Simulation summary

- cesium chromate (Cs2CrO4) [Pnma, No. 62]: r2SCAN meta-GGA dimensionless Fröhlich hole–phonon coupling constant 16.6, average LO phonon energy 24 meV
- Cd2Zn3InGa4As5S5 [Pmm2, No. 25], carriers: holes: HSE06 with spin-orbit coupling where it matters, at 300 K valence-band DOS effective mass md* from HSE06 0.58 m0
- Ca2Ir2GaAl intermetallic [Ibam, No. 72]: r2SCAN meta-GGA imaginary dielectric function ε2 (interband only) at 3 eV 13, imaginary dielectric function ε2 (interband only) at 5 eV 4.8
- lead selenide (Pb6Se5) [C2/m, No. 12]: r²SCAN+rVV10 (remark: has imaginary modes; may be too low, without LO-TO splitting) largest phonon frequency in the Brillouin zone 159 cm⁻¹
- HgAl4O7 [C2/c], (100) surface: r2SCAN meta-GGA surface ionization energy 6.7 eV
- NaGdTeS [R3m]: r²SCAN+rVV10 net spin moment 0.0 μ_B/atom
- cobalt vanadium oxide (CoVO4) [C2/m, No. 12]: r²SCAN+U K/G 2.03, vl 8.23 km/s, transverse sound velocity 4.49 km/s, average sound speed v_avg 5.01 km/s, θD 679 K, minimum lattice thermal conductivity κ_min 2.0 W m-1 K-1
- Cu5Si2S7 [C2]: r2SCAN meta-GGA average volume per atom 17 Å^3/atom; vs expt.: Cu5Si2S7 (Cc): volume 17.54 Å³/atom (diffraction)
- Cu3FeO6 [Ibca]: r²SCAN+U calculated density 5.67 g/cc, energy above the convex hull of competing phases 154 meV/atom, density of states at the Fermi level 0.17 per eV per atom
- lutetium pyrosilicate (Lu2Si2O7) [C2/m, No. 12], Ni atom occupying a Si lattice site (Ni(Si)), 1-in-6 replacement: r2SCAN meta-GGA cell spin magnetic moment 4 μB, maximum site-projected spin moment 2.112 μB
- indium (In) [I4/mmm, No. 139], (110) surface plane, In-terminated, with In beneath: r2SCAN meta-GGA E_vac − EF 4.0 eV; vs expt.: In (I4/mmm): work function 4.09 eV (polycrystal, photoelectric effect)
- C6H14Cl4N2Pd [P-1, No. 2]: r²SCAN+rVV10 average volume per atom 10 Å^3/atom; vs expt.: volume 10.79 Å³/atom (293 K, diffraction)
- Cs4RbSiBiAs2 [P2_1/m, No. 11]: r2SCAN meta-GGA calculated density 4.34 g/cc, energy above the convex hull of competing phases 22 meV/atom, E_coh 2.33 eV/atom
- cobalt palladium boride (CoPdB2) [P2_1/c, No. 14], -1% [010] uniaxial strain: DFT (PBEsol) average volume per atom 9 Å^3/atom
- Ca2Ag3Al5 intermetallic [Ibam, No. 72]: r2SCAN meta-GGA absorption cross section per unit volume of a small sphere in water from 400 to 700 nm 22 μm²/μm³, absorption cross section per unit volume of a small sphere in water from 700 to 1350 nm 5.0 μm²/μm³
- ZrFe4Al intermetallic [F-43m, No. 216]: r2SCAN meta-GGA ⟨V_Bader⟩(Zr) 13.6 Å3, ⟨V_Bader⟩(Fe) 14.0 Å3, ⟨V_Bader⟩(Al) 11.8 Å3